DFT results

Within r²SCAN, Hf₃TiZn₂ [P4mm, No. 99] is found to have a calculated energy gap of 0.00 eV. Within HSE06, N₆NpSr₃Th₂ [C2/m, No. 12] is found to have a calculated energy gap of 1.27 eV. When CsSe3YZn (Cmcm) is measured, the band gap is 2.41 eV ((010) face, optical). CsSe₃YZn [Cmcm, No. 63] was studied in r²SCAN50, where its calculated energy gap equals 5.56 eV. As measured, NaO5PTe (P-1) has a band gap of 3.83 eV (powder, 298 K, UV-vis-NIR diffuse reflectance). NaO₅PTe [P-1, No. 2] was studied in HSE06, where its calculated energy gap equals 5.01 eV. When unstrained OZn (wurtzite, P63mc) is measured, the band gap is 3.37 eV (bulk). rock-salt OZn (uniaxial ε_[001] = +1.5%, ε_⊥ = 0) was studied in DD-RSH-CAM, where its calculated energy gap equals 3.55 eV. Within r²SCAN, Sc5TeSe5 [C2/m] is found to have a calculated energy gap of 0.00 eV. Within r²SCAN+SOC, BaAlAuGa2 [Imm2] is found to have a calculated energy gap of 0.00 eV. Rb3Nb2AsSe11 [Cc] was studied in r²SCAN0, where its calculated energy gap equals 2.88 eV.